{"formula": "Cs3K3GeI8", "sg": "R-3m, no. 166", "xc": "r2SCAN+rVV10", "computed minimum vertical gap between the valence and conduction bands [eV]": 3.41, "computed E_g^SOC [eV]": 3.15}
{"formula": "Sr3Ga2O5Cl2", "sg": "P212121", "xc": "HSE06", "computed minimum vertical gap between the valence and conduction bands [eV]": 5.25, "computed E_g^SOC [eV]": 5.25}
{"formula": "NaLi2NpI6", "sg": "R3", "xc": "r2SCAN+rVV10", "computed minimum vertical gap between the valence and conduction bands [eV]": 1.86, "computed E_g^SOC [eV]": 1.78}
{"formula": "LaSc3S6", "sg": "P21/m, no. 11", "xc": "HSE06", "computed minimum vertical gap between the valence and conduction bands [eV]": 1.45, "computed E_g^SOC [eV]": 1.44}
{"formula": "C16H32N2O9", "sg": "C2", "xc": "HSE06", "computed minimum vertical gap between the valence and conduction bands [eV]": 6.69, "computed E_g^SOC [eV]": 6.63}
{"formula": "AlSe", "sg": "R3m, no. 160", "xc": "r2SCAN+rVV10", "computed minimum vertical gap between the valence and conduction bands [eV]": 2.63}
{"formula": "wurtzite CdS", "case": "on the r2SCAN+rVV10 structure", "xc": "QSGW with the vertex", "computed minimum vertical gap between the valence and conduction bands [eV]": 2.70, "experiment": "band gap = 2.42 eV (wurtzite, at Γ)"}
{"formula": "orthorhombic ZnSb", "sg": "Pbca, no. 61", "xc": "r2SCAN+rVV10", "computed minimum vertical gap between the valence and conduction bands [eV]": 0.36, "computed E_g^SOC [eV]": 0.15, "experiment": "band gap = 0.5 eV"}
{"formula": "CaAg2Te2", "sg": "P-3m1, no. 164", "xc": "HSE06", "computed minimum vertical gap between the valence and conduction bands [eV]": 1.80, "computed E_g^SOC [eV]": 1.53, "ρ_calc [g/cm3]": 6.11, "formation energy with respect to competing phases [meV atom⁻¹]": -9}
{"formula": "Bi4MnS7", "sg": "C2/m, no. 12", "xc": "r2SCAN", "computed minimum vertical gap between the valence and conduction bands [eV]": 1.19, "computed E_g^SOC [eV]": 0.39}
{"formula": "AgNO3", "sg": "Pbca, no. 61", "xc": "r2SCAN", "computed minimum vertical gap between the valence and conduction bands [eV]": 2.40}
{"formula": "GaP", "sg": "P42/mnm, no. 136", "xc": "HSE06", "computed minimum vertical gap between the valence and conduction bands [eV]": 2.09, "computed E_g^SOC [eV]": 1.83, "experiment": "GaP (phase not stated): band gap = 2.24 eV (indirect, approximate); GaP (zincblende, F-43m): smallest direct gap = 2.78 eV (300 K, at zone centre)"}
{"formula": "C14H12F2N4O4", "sg": "Cc, no. 9", "xc": "HSE06", "computed minimum vertical gap between the valence and conduction bands [eV]": 4.47, "computed E_g^SOC [eV]": 4.47}
{"formula": "LaCuO3", "sg": "R-3c, no. 167", "xc": "r2SCAN+U", "computed minimum vertical gap between the valence and conduction bands [eV]": 1.14}
{"formula": "half-Heusler LiMgSb", "sg": "F-43m", "xc": "r2SCAN+rVV10", "computed minimum vertical gap between the valence and conduction bands [eV]": 2.43}
{"formula": "PtC10N2H8Cl4", "sg": "P-1", "xc": "HSE06", "computed minimum vertical gap between the valence and conduction bands [eV]": 3.67, "computed E_g^SOC [eV]": 3.43, "computed smallest direct gap including spin–orbit coupling (SOC) [eV]": 3.43}